According to r²SCAN, Sr4BiO7 in P21 has a vibrational free energy at 50 K of 47 meV/atom, a vibrational free energy at 100 K of 44 meV/atom, a vibrational free energy at 200 K of 30 meV/atom, a vibrational free energy at 298 K of 7 meV/atom, a vibrational free energy at 600 K of -105 meV/atom and a vibrational free energy at 1000 K of -310 meV/atom. At the r²SCAN level, ZrV₂Se₄ in #8 shows a vibrational free energy at 50 K of 31 meV/atom, a vibrational free energy at 100 K of 27 meV/atom, a vibrational free energy at 200 K of 9 meV/atom, a vibrational free energy at 298 K of -20 meV/atom, a vibrational free energy at 600 K of -152 meV/atom and a vibrational free energy at 1000 K of -387 meV/atom. According to r2SCAN+SOC, a 2D sheet of ordered ZrSe₀.₅Te₁.₅ in #164 (1 layer) has an electronic density of states near the Fermi level (within about 0.2 eV) of 0.152 states/eV per atom. According to HSE06, Cd4Mg4Se7Te in Pmm2 has a calculated lowest direct bandgap of 2.172 eV. According to HSE06, a (1 0 0)-oriented surface of BaInGa₂Ge in #5 (4.8 Å film) (remark: doubtful: it includes the strain energy of another functional's geometry) has a surface energy per unit area of 0.5 J/m2. According to GW (G0W0@r2SCAN), Tl₂TeCl₆ in #225 has a calculated E_g^dir of 4.23 eV, a Z(VBM) of 0.77, a quasiparticle weight at the conduction band minimum of 0.80, a calculated band gap including spin-orbit coupling of 3.87 eV and a calculated smallest direct gap including spin–orbit coupling (SOC) of 4.13 eV. At the r2SCAN+rVV10 level, amorphous Hf63Ti27Ta10 oxide (remark: a learned potential made the glass) shows a 300 K min. thermal conductivity (Cahill-Pohl) of 0.96 W/(m K), a Cahill–Pohl κ_min in the high-temperature limit of 1.1 W/(m K), a longitudinal sound speed c_L of 4.99 km/s and a transverse sound speed c_T of 2.58 km/s. At the r²SCAN level, YB₂C₂ in #127 shows a density of states at the Fermi level of 0.18 per eV per atom. At the PBEsol level, NpRu2Si2 in I4/mmm shows an a of 4.107 Å, a length of lattice vector c of 9.538 Å, a D_calc of 10.22 g/cc and a mean nearest-neighbour distance of 2.521 Å. Experimentally, it has a = 4.136, c = 9.545 Å (diffraction). According to r²SCAN, Sc3TiN4 in Cmmm has a ΔR between polarizations at 633 nm of 2 points, a mean interband contribution to Im ε between 800 and 2500 nm of 1.0, an average C_abs/V of a small sphere in water (λ = 700–1350 nm) of 24.4 μm² per μm³ and an average C_abs/V of a small sphere in water (λ = 400–700 nm) of 6.7 μm² per μm³. According to r²SCAN, Mg₄Pd₅Au₄ in #87 has a plasma energy of 5.22 eV, a Fermi velocity v_F (rms) of 7.13 ×10⁵ m/s, a ρ_0 × λ of 13.8 ×10⁻¹⁶ Ω m², a lowest Drude plasma frequency of 5.07 eV, a maximum plasma energy ħω_p of 5.51 eV and an electrical resistivity times electron mean free path (ρ·λ) for transport along the best axis of 12.1 ×10⁻¹⁶ Ω m². According to r²SCAN, NbPt₂ in #227 (on the lattice of NbCo2) has a lowest optical phonon frequency at Γ (imaginary shown as negative) of -96.97 1/cm. At the r2SCAN+rVV10 with HSE06 band edges level, P63mc CdSe(11-20) on I41/a SrZnF4(112) shows a barrier height for holes going from the film to the substrate of 3.43 eV and a barrier height for electrons going from the substrate to the film of -2.76 eV. At the r²SCAN level, Ta₃S₅ in #1 shows an elastic tensor component C11 of 166 GPa, an elastic tensor component C12 of 55.9 GPa, an elastic tensor component C13 of 55.2 GPa, an elastic tensor component C22 of 218 GPa, an elastic tensor component C23 of 58.6 GPa and an elastic tensor component C33 of 198 GPa. At the r²SCAN level, La₃BC₂Br₂ in #62 shows a free-carrier plasma energy without interband screening of 1.63 eV, a minimum Drude plasma frequency over polarization directions of 0.39 eV, a position of the lowest plasmon resonance of 14.19 eV, an absorptance averaged over the solar spectrum in the opaque limit of 64 %, a visible transmittance T_vis at a film thickness of 10 nm of 67 % and a width of the photon-energy range with hyperbolic dispersion of 0.87 eV. According to r²SCAN, AgZn₆Al₂ in #12 has an elastic tensor component C44 of 65.2 GPa, an elastic tensor component C55 of 43.6 GPa, an elastic tensor component C66 of 42.7 GPa, an elastic tensor component C15 of 25.3 GPa, an elastic tensor component C25 of -3.7 GPa and an elastic tensor component C35 of 35.4 GPa. At the r2SCAN+rVV10 level, Ag2CrTe4 in Imma shows a modulus of elasticity in shear of 10.5 GPa, a Young's modulus (Y) of 29.8 GPa, a ν of 0.41, a D_calc of 6.72 g/cc, a hydrostatic bulk modulus of 55.3 GPa and a universal anisotropic index of 0.43. According to r2SCAN+rVV10 with HSE06 band edges, Mg on Al's site in Cs3Al2Sb3 in P21/m (remark: further charges may be stable) has an acceptor level (0/1−) above E_v of 0.25 eV and an acceptor level (0/1−) below E_c of 1.01 eV. According to HSE06, a (1 0 0)-oriented surface of Ba₉Ge₄O in #87 (Ge-terminated, with Ba beneath, from the bulk band edges) has a surface electron affinity χ of 2.4 eV. At the r²SCAN level, Na3Cd2IrO6 in C2/m shows a density of states at the Fermi level of 0.078 per eV per atom. At the r²SCAN level, BaPt₅ in #191 shows a λ_ep of 0.31, a percentage of the electron-phonon coupling constant λ from the three lowest branches of 28 %, a superconducting T_c of 0.00 K, a superconducting Tc from anisotropic theory of 0.00 K, a γ (with electron-phonon mass enhancement) of 9.4 mJ/(K² mol of formula units) and a N(E_F) for both spins of 0.51 per eV per atom. According to r²SCAN, 189Os Mössbauer spectroscopy of Ac₂CdOsO₈ in #2 has an Os Mössbauer isomer shift with respect to the ¹⁸⁹Ir source of -2.48 mm/s. At the r2SCAN+rVV10 level, Cs₂KGaCl₆ in #225 shows a formation energy relative to the convex hull of 16 meV/atom, a cohesive energy (E_coh) of 3.35 eV atom⁻¹ and a D_calc of 3.28 g/cc. At the r²SCAN level, Sc₂Ti₄Si₃N₃ in #15 shows a width of the photon-energy range with hyperbolic dispersion of 0.00 eV and an average interband ε₂ between 800 and 2500 nm of 40. According to r²SCAN, WMn2Pd9 in P4/mmm has a tungsten 5d density of states at the Fermi energy per eV per tungsten atom of 0.77, a manganese 3d density of states at the Fermi energy per eV per manganese atom of 0.14 and a palladium 4d density of states at the Fermi energy per eV per palladium atom of 0.34. According to PBEsol, Sr3BaS4 in Pm-3m has a lowest optical phonon frequency at Γ (imaginary shown as negative) of 70.92 1/cm, a one-third of the trace of the high-frequency dielectric tensor of 4.891, a long-wavelength refractive index n_∞ averaged over polarisation directions of 2.212 and a birefringence (n_e − n_o) of 0.000. At the MS-PBEl level, Nb₄Li₃ in #191 shows a formation energy of 0.4 eV atom⁻¹. According to r²SCAN, scheelite-type gadolinium vanadate has a specific heat (300 K) of 0.415 J/(g K). According to r²SCAN, DyMnGe in #62 has a modulus of elasticity in shear of 51 GPa. According to HSE06, a titanium-for-gallium substitution neighboring a gallium vacancy defect (TiGa–VGa) in beta-gallium oxide has a net magnetic moment of the defect with charge 0 of 2 μ_B and a net magnetic moment of the defect with charge -2 of 0 μ_B. According to r2SCAN+rVV10, a film of boron arsenide (110) on tetragonal lead titanate (100) has a work of interfacial separation of 0.809 J/m2, a shortest film–substrate distance of 1.40 Å and an interfacial dipole shift of 0.990 eV. At the r2SCAN+rVV10 level, CuZrTe₂ in #11 shows a mean Cu Bader volume of 14.8 Å3, a mean Zr Bader volume of 15.9 Å3 and a mean Te Bader volume of 34.1 Å3.